Simulation summary

crystal & space group & system & functional & remark & result & expt. \\
\hline
Hf1 O5 Sr1 V1 & C2/c, #15 & - & hybrid DFT (HSE06) & - & theoretical least direct gap 2.51 eV; theoretical band gap with spin-orbit coupling 2.42 eV & - \\
Co$_{2}$MnSn & Fm-3m & - & optB88-vdW & - & formation energy -0.07 eV per atom & formation enthalpy = -62.5 kJ/mol (at 298 K, by direct synthesis calorimetry) \\
YbRu$_{2}$Si$_{2}$ & I4/mmm & neutral V$_\text{Si}$, 25-atom cell, from the pure elements & revTPSS & doubtful: it includes the strain energy of another functional's geometry & formation energy 4.84 eV & - \\
TaFe$_{2}$Ni$_{2}$Zn & Imm2 & 1 + 1 superlattice & DFT (r2SCAN) & - & density of states within about 0.4 eV of the Fermi level 0.782 states/eV per atom; spin polarisation near the Fermi level -30.99 %; largest spin moment on one atom 2.582 μB & - \\
CuO (copper(II) oxide) & Cmce & +1.5% shear strain between [010] and [100] & rev-vdW-DF2 & - & density of states within about 0.2 eV of the Fermi level 0.764 states/eV per atom; energy relative to the unstrained cell 0.223 meV/atom; shear stress 0.239 GPa & - \\
LaCrSe$_{3}$ & Pnma & - & r²SCAN shifted to the HSE06 gap & - & theoretical onset above band gap 0.71 eV; onset of direct absorption at 10 per μm 1.65 eV; direct absorption at 589 nm 19 per μm; efficiency of an ideal solar cell 0.5 μm thick by direct absorption 12.0 % & - \\
Nb$_{4}$Mo$_{3}$Ru(001) & Pmmm & top layer NbRu, then NbMo and, on the other side, top layer NbMo, then NbMo and NbMo & DFT (r2SCAN) & - & mean surface energy 2.65 J/m²; mean tensile surface stress averaged over directions 2.9 N/m & - \\
Rb2U2O7 & P21/c & (010) surface, ending in 2 O over RbUO & DFT (r2SCAN) & - & tensile surface stress averaged over directions 0.0 N/m & - \\
(HNO$_{3}$)(XeF$_{2}$) & Pnma & - & r²SCAN+rVV10 & - & vibrational free energy (50 K) 108 meV/atom; vibrational free energy (100 K) 105 meV/atom; vibrational free energy (200 K) 90 meV/atom; vibrational free energy (298 K) 68 meV/atom; vibrational free energy (600 K) -30 meV/atom; vibrational free energy (1000 K) -209 meV/atom & - \\
Gd$_{3}$In & Pm-3m & - & DFT (r2SCAN) & - & states at the Fermi level per eV per atom of its element (Gd 5d) 0.73; states at the Fermi level per eV per atom of its element (Gd 4f) 0.026; states at the Fermi level per eV per atom of its element (In 5s) 0.009; states at the Fermi level per eV per atom of its element (In 5p) 0.23 & - \\
Hf$_{3}$InP & Cmcm & - & DFT (r2SCAN) & - & interband ε2 (0.5 eV) 45; interband ε2 (0.75 eV) 28; interband ε2 (1 eV) 19; interband ε2 (1.25 eV) 19; interband ε2 (1.5 eV) 21; interband ε2 (2 eV) 18 & - \\
AuCu$_{4}$Ag & F-43m & - & DFT (r2SCAN) & - & lowest optical phonon at the zone centre (negative if imaginary) 70.34 cm⁻¹ & - \\